Task: estimate the PBEsol result for Hf7Ta (I4/mmm) (at the lattice parameters of TaNb7).
Answer: calculated band gap 0.0 eV

Task: estimate the r²SCAN+U+rVV10 result for chromic fluoride (R-3).
Answer: magnetic moment 0.8 μB per atom

Task: estimate the r2SCAN result for NiSc(111) (Pm-3m) (Sc-terminated, with Ni beneath).
Answer: work function 2.7 eV

Task: estimate the G0W0 from r²SCAN result for Ti3N (R-3c).
Answer: lifetime of electrons at 2 eV by G0W0 3.9 fs, inelastic mean free path of electrons at 2 eV by G0W0 1.0 nm, inelastic mean free path of electrons at 5 eV by G0W0 0.2 nm, lifetime of holes at 2 eV by G0W0 2.5 fs and inelastic mean free path of holes at 2 eV by G0W0 0.5 nm

Q: What does PBEsol give for zirconium monoboride (R-3m)?
A: The logarithmic mean energy of the phonons that couple is 23.9 meV and the product of λ and the phonons' mean square energy is 223 meV².

Task: estimate the r2SCAN result for SrMgRu2Ge2 (P4mm).
Answer: elastic constant (C11) 163 GPa, elastic constant (C12) 43.8 GPa, elastic constant (C13) 41.0 GPa, elastic constant (C33) 73.8 GPa, elastic constant (C44) 25.7 GPa and elastic constant (C66) 71.7 GPa

Q: What does HSE06 give for KHSi2O5 (Pnma)?
A: The calculated least direct gap is 6.98 eV and the calculated band gap with spin-orbit coupling is 6.96 eV.

Q: What does r²SCAN+rVV10 give for SrTl2Te2 (R-3m)?
A: The energy above hull is 27 meV/atom, the cohesive energy is 3.33 eV/atom, the density is 6.93 g/cm³ and the formation energy with spin-orbit coupling is -0.955 eV/atom.

Task: estimate the r²SCAN+U shifted to the HSE06 gap result for MnZn2Rb3F9 (P-3m1).
Answer: refractive index at long wavelengths 1.52, electronic permittivity 2.31, refractive index at 589 nm 1.53, birefringence at long wavelengths 0.000, birefringence at 589 nm 0.000 and Abbe number 82

Q: What does r²SCAN+D4 give for gamma titanium monoaluminide?
A: The formation energy is -0.4 eV per atom.
In the lab, it shows a formation enthalpy of -72.7 kJ/mol.

Q: What does PBE give for Ni3Mn6ErMg2 (P-1) (remark: 4f levels left out)?
A: The calculated gap between filled and empty bands at the mesh's k-points, which can be wider than the band gap (0 if under 0.1 eV) is 0.00 eV.

Task: estimate the r2SCAN result for Zn4MgSr2Si3 (P-4m2).
Answer: bulk modulus 65 GPa